- orthorhombic LaScAl$_{2}$O$_{6}$ (Imm2, #44): SevenNet-l3i5 (machine-learned potential) volume 10.5 Å³ per atom
- tetragonal yttrium niobate (I4$_{1}$/a, #88), under 8 GPa: PBEsol volume 11.5 Å³ per atom [experiment: YNbO4 (C2/c) at ambient pressure: volume 12.36 Å³/atom (diffraction)]
- Cs4BiFeO6 (Pmmn): r²SCAN+U volume 21.2 Å³ per atom
- cubic LiScNiSi (F$\bar{4}$3m, #216), (001) biaxial strain, ε = -1.2%: PBEsol volume 12.8 Å³ per atom
- trigonal Au$_{3}$Ga$_{2}$ (P$\bar{3}$m1, #164): PET-MAD-S 1.6 (machine-learned potential) volume 19.0 Å³ per atom
- trigonal Mg$_{2}$Ga$_{2}$Se$_{2}$S$_{3}$ (P$\bar{3}$m1, #164): r²SCAN+rVV10 volume 21.3 Å³ per atom
- cubic LaMgCuGa (F$\bar{4}$3m, #216): r2SCAN volume 21.4 Å³ per atom
- tetragonal Mn$_{2}$Co$_{2}$IrPdAl$_{2}$ (P$\bar{4}$m2, #115): r2SCAN volume 12.9 Å³ per atom
- RbScC2O6 (R-3): r2SCAN volume 13.6 Å³ per atom
- hexagonal Mg$_{2}$ZnBN$_{3}$ (P6$_{3}$/mmc, #194): rSCAN volume 12.0 Å³ per atom
- KMnVCl6 (P312): r²SCAN+U+rVV10 volume 26.6 Å³ per atom
- rhombohedral Ge$_{2}$TeSe (R$\bar{3}$m, #166): r2SCAN volume 24.4 Å³ per atom
- trigonal Co$_{2}$Rh$_{7}$ (P$\bar{3}$1m, #162): r2SCAN volume 13.3 Å³ per atom
- triclinic GaAl$_{3}$O$_{6}$ (P$\bar{1}$, #2): r2SCAN volume 9.6 Å³ per atom
- tetragonal indium(III) antimonide (P4$_{2}$/mnm, #136): r²SCAN+rVV10 volume 36.6 Å³ per atom [experiment: InSb (F-43m): volume 34.12 Å³/atom (diffraction)]
- monoclinic SbTe$_{3}$Se$_{2}$ (Pm, #6): PBEsol volume 28.3 Å³ per atom
- orthorhombic YCo$_{2}$AlC (Cmcm, #63): r2SCAN volume 13.6 Å³ per atom
- trigonal Ti$_{2}$SiMoC$_{4}$ (P3m1, #156): PET-OMat-S (machine-learned potential) volume 12.5 Å³ per atom
- tetragonal NaCaYCdF$_{8}$ (I$\bar{4}$m2, #119): r2SCAN volume 13.2 Å³ per atom
- orthorhombic calcium sodium phosphate (Cmcm, #63): r2SCAN volume 12.6 Å³ per atom [experiment: NaCaPO4 (Pna21): volume 12.04 Å³/atom (diffraction)]
- rhombohedral BiAsTe$_{3}$ (R3m, #160): HSE06+D3 volume 30.7 Å³ per atom
- hexagonal Ti$_{2}$InN (P6$_{3}$/mmc, #194), (10$\bar{1}$0) biaxial strain, ε = +1.6%: PET-MAD-S 1.6 (machine-learned potential) volume 14.7 Å³ per atom
- cubic quicklime (F$\bar{4}$3m, #216): PET-OMAD-S (machine-learned potential) volume 17.4 Å³ per atom [experiment: CaO (Fm-3m): volume 13.92 Å³/atom (298 K, diffraction)]
- cubic Au$_{7}$Ge (Fm$\bar{3}$m, #225): MS-B86bl volume 17.2 Å³ per atom